Simulation summary

half-Heusler ScNiBi
functional: r²SCAN+rVV10
average volume per atom: 20 Å³ per atom

NbFe₂B₄ (space group Immm)
functional: DFT (r2SCAN)
average volume per atom: 9 Å³ per atom

HfSe₂.₂₅S₀.₇₅ (space group P2₁/m), configurationally random alloy
functional: r²SCAN+rVV10
average volume per atom: 23 Å³ per atom

AgF (space group P63/mmc)
functional: DFT (r2SCAN)
average volume per atom: 14 Å³ per atom
experimental value: AgF (Fm-3m): volume = 14.89 Å³/atom (diffraction)

alpha-CuN₃
functional: AM05
remark: it relaxed far from the starting structure
average volume per atom: 49 Å³ per atom

Ca₄Ta₂O₉ (space group P6₃/m)
functional: DFT (r2SCAN)
average volume per atom: 14 Å³ per atom

Li₅CuO₄ (space group C2/m), -1% equibiaxial strain in (100)
functional: DFT (r2SCAN)
average volume per atom: 9 Å³ per atom

HfMoP (space group P4/nmm)
functional: DFT (r2SCAN)
average volume per atom: 17 Å³ per atom

Cs₂RbCa₂F₇ (space group I4/mmm)
functional: DFT (r2SCAN)
average volume per atom: 20 Å³ per atom

NaPu4Br10 (space group I4/m)
functional: r²SCAN+U
average volume per atom: 32 Å³ per atom

CaAl2Ge2 (space group P63/mmc)
functional: DFT (r2SCAN)
average volume per atom: 22 Å³ per atom
experimental value: CaAl2Ge2 (P-3m1): volume = 21.68 Å³/atom (293 K, diffraction)

MoRu₅ (space group Cmmm), -2% equibiaxial strain in (001)
functional: DFT-PBEsol
average volume per atom: 13 Å³ per atom

Pt4NiAg (space group P4/mmm), no spin
functional: DFT-PBEsol
average volume per atom: 14 Å³ per atom

Y₃Mg₂Pd₃ (space group P6₃/mcm)
functional: DFT (r2SCAN)
average volume per atom: 22 Å³ per atom

ordered Sn₀.₅Si₀.₅BiTe₃ (space group P31m)
functional: rev-vdW-DF2
average volume per atom: 35 Å³ per atom

HfTiMnFe (space group P4mm)
functional: DFT (r2SCAN)
average volume per atom: 16 Å³ per atom

AuW₇Se₁₆ (space group Cm)
functional: r²SCAN+rVV10
average volume per atom: 21 Å³ per atom

Lu₂ZnIn (space group I4/mmm)
functional: DFT-PBEsol
average volume per atom: 22 Å³ per atom

Cs₄GaBr₅ (space group I4)
functional: hybrid DFT (HSE06)
average volume per atom: 47 Å³ per atom

Y2FeS5 (space group P-1)
functional: HSE06+D3
average volume per atom: 18 Å³ per atom

Pd3In4 (space group R-3m)
functional: DFT (r2SCAN)
average volume per atom: 21 Å³ per atom

Mg₂Si (space group P6₃/mmc)
functional: PBEsol+D3
average volume per atom: 18 Å³ per atom
experimental value: Mg2Si (Fm-3m): volume = 21.34 Å³/atom (diffraction)

FeCo₃Ga₄ (space group P4/mmm)
functional: DFT (r2SCAN)
average volume per atom: 12 Å³ per atom

GdCoSi (space group Pnma)
functional: DFT (r2SCAN)
average volume per atom: 17 Å³ per atom